compound  space group  system  functional  remark  result  experiment
NiSi2  Fm-3m  at 2 GPa  DFT-PBEsol  -  DOS within ~0.2 eV of E_F 0.292 states/eV per atom; ⟨v_F⟩ 6.510 10⁵ m/s; Drude plasma energy ħω_p averaged over directions 5.498 eV; mean ρ_0 × λ over crystal directions 12.98 10⁻¹⁶ Ω m²  NiSi2 (Fm-3m) at ambient pressure: plasma energy = 4.6 eV
rock-salt yttrium arsenide  -  -  DFT (r2SCAN)  -  DOS within ~0.2 eV of E_F 0.078 states/eV per atom  -
alpha-titanium  -  -  DFT (r2SCAN)  -  DOS within ~0.2 eV of E_F 0.906 states/eV per atom; ⟨v_F⟩ 2.944 10⁵ m/s; Drude plasma energy ħω_p averaged over directions 3.909 eV; ab-plane unscreened plasma frequency 3.854 eV; Drude ħω_p (c-axis component) 4.016 eV; mean ρ_0 × λ over crystal directions 12.08 10⁻¹⁶ Ω m²  plasma energy = 2.52 eV (Drude fit by eye to infrared optical constants)
C15 SrIr2  -  -  DFT (r2SCAN)  -  DOS within ~0.2 eV of E_F 0.954 states/eV per atom; Drude plasma energy ħω_p averaged over directions 3.443 eV; mean ρ_0 × λ over crystal directions 13.29 10⁻¹⁶ Ω m²  -
TaVN2  P-6m2  with the lattice vectors of TaNbN2  DFT (r2SCAN)  doubtful  DOS within ~0.2 eV of E_F 0.068 states/eV per atom  -
rock-salt cadmium telluride  -  -  DFT-PBEsol  -  DOS within ~0.2 eV of E_F 0.438 states/eV per atom; ⟨v_F⟩ 5.802 10⁵ m/s; Voigt–Reuss–Hill shear modulus 21.76 GPa; VRH Young's modulus 57.85 GPa; Poisson's ratio from the Hill-averaged bulk and shear moduli 0.329; polycrystalline P-wave velocity 3.410 km/s  CdTe (F-43m): shear modulus = 14.2 GPa; CdTe (phase not stated): Young's modulus = 35.9 GPa (polycrystal, 77 K, hot-pressed Irtran); CdTe (zincblende, F-43m): Poisson's ratio = 0.41, longitudinal speed of sound = 3.35 km/s
TaWMo2  Fm-3m  -  DFT-PBE  -  DOS within ~0.2 eV of E_F 0.464 states/eV per atom; ⟨v_F⟩ 7.175 10⁵ m/s  -
TiTa2Ru3  P4/mmm  -  DFT-PBEsol  -  DOS within ~0.2 eV of E_F 0.883 states/eV per atom; Voigt–Reuss–Hill shear modulus 90.81 GPa; VRH Young's modulus 244.1 GPa; elastic modulus C11 405.5 GPa; elastic modulus C12 168.1 GPa; elastic modulus C13 212.1 GPa  -
NiAs-type SnCu  P63/mmc  -  DFT-PBEsol  -  DOS within ~0.2 eV of E_F 0.313 states/eV per atom; ⟨v_F⟩ 11.32 10⁵ m/s; Drude plasma energy ħω_p averaged over directions 8.242 eV; ab-plane unscreened plasma frequency 8.555 eV; Drude ħω_p (c-axis component) 7.579 eV; mean ρ_0 × λ over crystal directions 8.924 10⁻¹⁶ Ω m²  -
tin triphosphide (SnP3)  R-3m  -  PBE+rVV10L  -  DOS within ~0.2 eV of E_F 0.236 states/eV per atom  -
NbNBr  -  sheet, two layers, turned 180°, Br over N  MS2  -  DOS within ~0.2 eV of E_F 1.163 states/eV per atom  -
WNi  Pm-3m  -  DFT (r2SCAN)  -  DOS within ~0.2 eV of E_F 1.282 states/eV per atom; ⟨v_F⟩ 3.132 10⁵ m/s  -
PdAuGaSb  P3m1  -  DFT (r2SCAN)  -  DOS within ~0.2 eV of E_F 0.326 states/eV per atom; ⟨v_F⟩ 8.802 10⁵ m/s  -
W3Nb2  R-3m  on the lattice of W3Mo2  DFT-PBEsol  -  DOS within ~0.2 eV of E_F 0.455 states/eV per atom; Drude plasma energy ħω_p averaged over directions 7.634 eV; ab-plane unscreened plasma frequency 7.695 eV; Drude ħω_p (c-axis component) 7.510 eV; mean ρ_0 × λ over crystal directions 7.513 10⁻¹⁶ Ω m²; (ρλ)_ab 7.536 10⁻¹⁶ Ω m²  -
VNb2C  P63/mmc  -  DFT (LDA)  not the ground state  DOS within ~0.2 eV of E_F 0.966 states/eV per atom; largest on-site spin moment 0.000 μB  -
LaCo2B2  I4/mmm  +3% [001] uniaxial strain, lateral dimensions fixed  PBEsol+SOC  -  DOS within ~0.2 eV of E_F 0.452 states/eV per atom  -